Bi2MnTe4 (R-3m): calculated and measured properties

Lattice constant c: measured: 40.888 Å (295 K, X-ray powder diffraction); 40.91 Å (diffraction); 40.741 Å; 40.931 Å (room-temperature powder XRD) | calculated: r2SCAN+D3(BJ) 41.56 Å; r2SCAN+D4 41.94 Å; HSEsol 40.99 Å; DFT-PBE 42.77 Å; DFT-PBEsol 40.38 Å; optB88-vdW 41.45 Å; DFT-r2SCAN 42.74 Å; vdW-DF-cx 40.62 Å; PBE0 42.86 Å; DFT (LDA) 39.83 Å; DFT-HSE06 42.82 Å; SCAN 41.88 Å; optB86b-vdW 41.01 Å; PBE+U 42.96 Å
Volume: measured: 31.69 Å³/atom (diffraction) | calculated: DFT-r2SCAN 33.16 Å³/atom; DFT-HSE06 33.19 Å³/atom; vdW-DF2 36.13 Å³/atom; SevenNet-l3i5+D3(BJ) (machine-learned potential) 29.83 Å³/atom; DFT-PBE 33.32 Å³/atom; CHGNet 0.3.0+D3(BJ) (machine-learned potential) 30.18 Å³/atom; r2SCAN+rVV10, at 300 K with vibrations 32.41 Å³/atom; optB88-vdW 32.33 Å³/atom; DFT-PBEsol 30.4 Å³/atom; r2SCAN+D4 32.23 Å³/atom; rVV10 32.99 Å³/atom; PBE0 33.2 Å³/atom; DFT (LDA) 30.07 Å³/atom; rev-vdW-DF2 31.58 Å³/atom
Lattice constant a: measured: 4.328 Å (single crystal, single-crystal X-ray diffraction) | calculated: DFT-PBE 4.346 Å; BEEF-vdW 4.396 Å; DFT-r2SCAN 4.337 Å; DFT (LDA) 4.228 Å; MS2 4.286 Å; rVV10 4.393 Å; r2SCAN+rVV10 4.311 Å; AM05 4.281 Å; DFT-HSE06 4.335 Å; r2SCAN0 4.332 Å; r2SCANh 4.336 Å; vdW-DF3-opt2 4.313 Å; DFT-PBEsol 4.272 Å; PBE0 4.334 Å